{"compound": "C40 NbSi2", "space_group": "P6_422", "method": "PET-OMAD-S (machine-learned potential)", "softest optical mode frequency at q = 0 (negative if unstable) [1/cm]": 149.3, "linear CTE α_avg (300 K) [ppm/°C]": 8.224, "mean Gruneisen parameter ⟨γ⟩ (300 K)": 1.566, "Cp (300 K) [J/(mol K)]": 66.27, "absolute entropy at 298.15 K [J/(mol K)]": 66.99, "expt.": "linear thermal expansion coefficient = 8.4 10⁻⁶/K (298 K), heat capacity = 64.6 J/(mol K) (298.15 K), standard entropy = 69.873 J/(mol K) (298 K)"}
{"compound": "Cd1 Se2 Zn1", "space_group": "P3m1", "method": "PBEsol", "absolute entropy at 298.15 K [J/(mol K)]": 161.00}
{"compound": "AlB2-type NbB2", "method": "PBEsol", "absolute entropy at 298.15 K [J/(mol K)]": 39.06, "expt.": "standard entropy = 37.66 J/(mol K) (298 K)"}
{"compound": "B2 TbZn", "method": "PBEsol, quasi-harmonic to first order, at constant pressure, with the electrons' part, if any", "isobaric heat capacity Cp at 300 K (PBEsol) [J/(mol K)]": 51.2}
{"compound": "rock-salt TiN", "space_group": "Fm-3m", "method": "PBEsol", "linear CTE α_avg (300 K) [ppm/°C]": 6.540, "mean Gruneisen parameter ⟨γ⟩ (300 K)": 1.790, "Cp (300 K) [J/(mol K)]": 37.24, "absolute entropy at 298.15 K [J/(mol K)]": 29.40, "expt.": "linear thermal expansion coefficient = 9.35 10⁻⁶/K (δ, 293 to 1273 K), heat capacity = 37.1 J/(mol K) (B1, 298.15 K), standard entropy = 30.24 J/(mol K) (osbornite, 298 K)"}
{"compound": "atokite (Pd3Sn)", "method": "PBEsol", "remark": "doubtful: differences from other cells or methods may come from unequal k-meshes, smearings or other settings", "linear CTE α_avg (300 K) [ppm/°C]": 12.05, "mean Gruneisen parameter ⟨γ⟩ (300 K)": 2.558, "Cp (300 K) [J/(mol K)]": 98.80, "absolute entropy at 298.15 K [J/(mol K)]": 151.36, "expt.": "linear thermal expansion coefficient = 12.8 10⁻⁶/K (293 K)"}
{"compound": "Tc1 Ti1 Zr1", "space_group": "I4mm", "method": "a learned potential, harmonic, at constant volume, on a structure that the potential relaxed and DFT didn't", "harmonic phonon heat capacity at 298 K calculated with a machine-learned potential [J/(mol K)]": 70.5}
{"compound": "Al2 Mg1 S4", "space_group": "I-4", "method": "r2SCAN, quasi-harmonic to first order, at constant pressure", "constant-pressure heat capacity Cp at 300 K computed with the r2SCAN functional [J/(mol K)]": 148.4}
{"compound": "AgCuAl2", "space_group": "P-6m2", "method": "PET-OMAD-S (machine-learned potential)", "softest optical mode frequency at q = 0 (negative if unstable) [1/cm]": 60.87, "linear CTE α_avg (300 K) [ppm/°C]": 21.28, "linear thermal expansion coefficient perpendicular to the c axis at 300 K [ppm/°C]": 47.34, "linear thermal expansion coefficient parallel to the c axis at 300 K [ppm/°C]": -30.85, "mean Gruneisen parameter ⟨γ⟩ (300 K)": 2.537, "Cp (300 K) [J/(mol K)]": 97.92}
{"compound": "Bi2 C6 Ni1", "space_group": "R-3m", "method": "PET-MAD, harmonic (on a structure that the potential relaxed and DFT didn't)", "first phononic band gap edge ratio from a machine-learned interatomic potential (upper/lower, 1 when there is no gap)": 1, "zero-point energy from a machine-learned potential [meV atom⁻¹]": 122.4, "vibrational contribution to the entropy at T = 298 K (ML potential) [J/(mol K)]": 173.7, "harmonic phonon heat capacity at 298 K calculated with a machine-learned potential [J/(mol K)]": 122.4}
{"compound": "Cd1 O6 Ra2 W1", "space_group": "Fm-3m", "method": "PBEsol, harmonic", "top-to-bottom frequency ratio of the lowest-lying gap in the PBEsol phonon spectrum (1 when there is no gap)": 1.12, "PBEsol zero-point energy [meV atom⁻¹]": 50.5, "PBEsol vibrational entropy S_vib at 298 K [J/(mol K)]": 284, "ω_tilt of the octahedra (PBEsol, negative if imaginary) [1/cm]": 64}
{"compound": "Tc", "space_group": "P-3m1", "method": "PBEsol+Gutzwiller", "mass enhancement in the Gutzwiller approximation": 1.07, "Sommerfeld coefficient γ per formula unit in the Gutzwiller approximation [mJ/(mol K²)]": 2.7, "single-component local moment m_rms of the most magnetic site within the Gutzwiller approximation (GA) [Bohr magnetons]": 1.70, "expt.": "Tc (P63/mmc): Sommerfeld coefficient = 4.84 mJ/(mol K²)"}
{"compound": "Ag1 La1 Sb2", "space_group": "P4/nmm", "system": "at p = 4 GPa", "method": "PBEsol", "softest optical mode frequency at q = 0 (negative if unstable) [1/cm]": 60.22, "linear CTE α_avg (300 K) [ppm/°C]": 10.65, "mean Gruneisen parameter ⟨γ⟩ (300 K)": 1.633, "Cp (300 K) [J/(mol K)]": 99.36, "absolute entropy at 298.15 K [J/(mol K)]": 167.92, "expt.": "Ag1 La1 Sb2 (P4/nmm) at ambient pressure: linear thermal expansion coefficient = 15 10⁻⁶/K (single crystal, 300 K, capacitive dilatometry of Bud'ko et al.)"}
{"compound": "B1 In1 P2", "space_group": "P-4m2", "method": "PBEsol", "linear CTE α_avg (300 K) [ppm/°C]": 4.136, "mean Gruneisen parameter ⟨γ⟩ (300 K)": 0.652, "Cp (300 K) [J/(mol K)]": 80.60, "absolute entropy at 298.15 K [J/(mol K)]": 89.36}
{"compound": "HgZnS2", "space_group": "P3m1", "method": "PET-OMAD-S (machine-learned potential)", "absolute entropy at 298.15 K [J/(mol K)]": 148.28}
{"compound": "B6 Ca2 O11", "space_group": "P2_1/c", "system": "element: Ca", "method": "a learned potential, harmonic, at constant volume, on a structure that the potential relaxed and DFT didn't", "harmonic phonon heat capacity at 298 K calculated with a machine-learned potential [J/(mol K)]": 247}
{"compound": "Rb1 Te2 Y1", "space_group": "R-3m", "method": "PBEsol", "absolute entropy at 298.15 K [J/(mol K)]": 185.84, "mean electronic dielectric constant ε∞": 6.809, "n∞ (orientational average)": 2.609, "double refraction (ne − no)": -0.442}
{"compound": "Al3 Ta1", "space_group": "P4/mmm", "method": "PBEsol", "absolute entropy at 298.15 K [J/(mol K)]": 113.92}
{"compound": "Ga2 In1 P3", "space_group": "P3m1", "method": "PET-OMAD-S (machine-learned potential)", "absolute entropy at 298.15 K [J/(mol K)]": 175.98}
{"compound": "C3 Ti2 Zr1", "space_group": "I4/mmm", "method": "PET-OMAD-S (machine-learned potential)", "softest optical mode frequency at q = 0 (negative if unstable) [1/cm]": 191.9, "linear CTE α_avg (300 K) [ppm/°C]": 6.397, "mean Gruneisen parameter ⟨γ⟩ (300 K)": 1.651, "Cp (300 K) [J/(mol K)]": 109.74, "absolute entropy at 298.15 K [J/(mol K)]": 90.96}
{"compound": "Lu1 Pd2 Sn1", "space_group": "Fm-3m", "method": "PBEsol", "softest optical mode frequency at q = 0 (negative if unstable) [1/cm]": 78.48, "linear CTE α_avg (300 K) [ppm/°C]": 15.95, "mean Gruneisen parameter ⟨γ⟩ (300 K)": 2.814, "Cp (300 K) [J/(mol K)]": 102.84, "absolute entropy at 298.15 K [J/(mol K)]": 183.88}
{"compound": "C1 N1 Ti2", "space_group": "R-3m", "method": "PBEsol, harmonic, at constant volume", "PBEsol harmonic phonon heat capacity CV at 298 K [J/(mol K)]": 70.0}
{"compound": "Li1 Sb1 Te2", "space_group": "R-3m", "system": "temperature: 600", "method": "self-consistent phonons (a learned potential corrected by PBEsol, on DFT's structure as the potential relaxed it when warm)", "vibrational free energy at 600 K (SCPH, PBEsol-corrected ML potential) [meV atom⁻¹]": -221.4, "phonon entropy Sph (600 K, SCPH, PBEsol-corrected machine-learning force field) [J/(mol K)]": 242.0, "onset temperature of dynamic stability by SCPH using a PBEsol-corrected machine-learning potential [K]": 0.0}
{"compound": "Mg1 Se2 Zn1", "space_group": "P3m1", "method": "PET-OMAD-S (machine-learned potential)", "softest optical mode frequency at q = 0 (negative if unstable) [1/cm]": 47.32, "linear CTE α_avg (300 K) [ppm/°C]": 5.378, "linear thermal expansion coefficient perpendicular to the c axis at 300 K [ppm/°C]": 7.699, "linear thermal expansion coefficient parallel to the c axis at 300 K [ppm/°C]": 0.735, "mean Gruneisen parameter ⟨γ⟩ (300 K)": 0.534, "Cp (300 K) [J/(mol K)]": 93.64}
{"compound": "In3 N1 P2", "space_group": "I-4m2", "method": "PBEsol", "softest optical mode frequency at q = 0 (negative if unstable) [1/cm]": 55.76, "linear CTE α_avg (300 K) [ppm/°C]": 4.727, "mean Gruneisen parameter ⟨γ⟩ (300 K)": 0.686, "Cp (300 K) [J/(mol K)]": 132.24, "absolute entropy at 298.15 K [J/(mol K)]": 179.88}
{"compound": "RhH3", "space_group": "Immm", "method": "a learned potential, harmonic, on a structure that the potential relaxed and DFT didn't", "first phononic band gap edge ratio from a machine-learned interatomic potential (upper/lower, 1 when there is no gap)": 2, "zero-point energy from a machine-learned potential [meV atom⁻¹]": 147.6, "vibrational contribution to the entropy at T = 298 K (ML potential) [J/(mol K)]": 39.2}
{"compound": "Ba1 Hg2 Pb2", "space_group": "I4/mmm", "system": "element: Ba", "method": "PBEsol, harmonic, at constant volume", "PBEsol harmonic phonon heat capacity CV at 298 K [J/(mol K)]": 123.5}
{"compound": "C3 Ca2 Mg1 N6", "space_group": "C2/m", "method": "PET-OMAD-S (machine-learned potential)", "linear CTE α_avg (300 K) [ppm/°C]": 10.76, "mean Gruneisen parameter ⟨γ⟩ (300 K)": 1.081, "Cp (300 K) [J/(mol K)]": 205.4, "absolute entropy at 298.15 K [J/(mol K)]": 202.8}
{"compound": "Bi1 C1 Ho2", "space_group": "P6_3/mmc", "method": "PBEsol, quasi-harmonic to first order, at constant pressure, with the electrons' part, if any", "isobaric heat capacity Cp at 300 K (PBEsol) [J/(mol K)]": 94.0}
{"compound": "vaesite (NiS2)", "system": "double counting: fixed, kelvin: 600", "method": "PBEsol+DMFT at 600 K with a fixed double counting", "magnetic-ion share of the DMFT DOS at the gap edge where that share is smaller (0 if gapless or if a wide band sets the gap) [%]": 0.0, "electronic heat capacity coefficient by DMFT [mJ/(mol K²)]": 8.7}
{"compound": "KZnSb", "space_group": "P63/mmc", "method": "PET-OMAD-S (machine-learned potential)", "softest optical mode frequency at q = 0 (negative if unstable) [1/cm]": 37.70, "linear CTE α_avg (300 K) [ppm/°C]": 26.21, "linear thermal expansion coefficient perpendicular to the c axis at 300 K [ppm/°C]": 7.036, "linear thermal expansion coefficient parallel to the c axis at 300 K [ppm/°C]": 64.55, "mean Gruneisen parameter ⟨γ⟩ (300 K)": 1.369, "Cp (300 K) [J/(mol K)]": 75.06}
{"compound": "Al", "space_group": "Fm-3m", "system": "at 5 GPa", "method": "PBE", "linear CTE α_avg (300 K) [ppm/°C]": 15.25, "mean Gruneisen parameter ⟨γ⟩ (300 K)": 1.911, "Cp (300 K) [J/(mol K)]": 23.20, "absolute entropy at 298.15 K [J/(mol K)]": 24.92, "expt.": "Al (Fm-3m) at ambient pressure: standard entropy = 28.3 J/(mol K) (298.15 K, evaluated compilation); Al (close-packed, Fm-3m) at ambient pressure: Grüneisen parameter = 2.1; Al (fcc, Fm-3m) at ambient pressure: linear thermal expansion coefficient = 23.8 10⁻⁶/K (273 to 373 K), heat capacity = 24.2 J/(mol K) (273 to 373 K)"}